{"formula": "Ca₃CrN₃", "sg": "Cmcm", "case": "neutral N-site vacancy (V_N) (site 2 of 2), 28-atom cell", "xc": "HSE", "remark": "doubtful: differences from other cells or methods may come from unequal k-meshes, smearings or other settings", "maximum site-projected spin moment [Bohr magnetons]": 2.107}
{"formula": "InMoO₄(001) surface", "sg": "P2₁/c", "case": "7.3 Å film", "xc": "GGA-PBEsol", "remark": "doubtful", "maximum site-projected spin moment [Bohr magnetons]": 0.000}
{"formula": "GeMnO₃ ilmenite", "xc": "GGA-PBEsol", "maximum site-projected spin moment [Bohr magnetons]": 4.279, "observed": "ordered moment 4.6 μB (for Mn, 4.2 K, time-of-flight neutron powder diffraction)"}
{"formula": "Al₂MnS₂Se₂", "sg": "P1", "xc": "BEEF-vdW", "maximum site-projected spin moment [Bohr magnetons]": 4.304}
{"formula": "Al₃Co₃Ni₂Ti₂", "sg": "P4mm", "case": "at 8 GPa", "xc": "GGA-PBEsol", "remark": "doubtful", "maximum site-projected spin moment [Bohr magnetons]": 0.034}
{"formula": "FeLiO₆Sn₂(001) surface", "sg": "C2/c", "case": "11.0 Å film", "xc": "LDA+U", "remark": "not the ground state", "maximum site-projected spin moment [Bohr magnetons]": 4.182}
{"formula": "CaO₄Ru", "sg": "I4₁/a", "xc": "r²SCAN", "maximum site-projected spin moment [Bohr magnetons]": 0.906}
{"formula": "CrF₆V", "sg": "R3̄", "xc": "PBEsol+U", "maximum site-projected spin moment [Bohr magnetons]": 2.865}